The first electron affinity of Sc is 17 kJ/mol.

Tables give the first electron affinity of Th as 59 kJ/mol.

The first electron affinity of Xe is not positive, as its atom forms no stable anion.

Rh has a first electron affinity of 110 kJ/mol.

What is the first electron affinity of N? It is zero or negative, since the atom doesn't bind an extra electron.

The measured first electron affinity of U is 30 kJ/mol.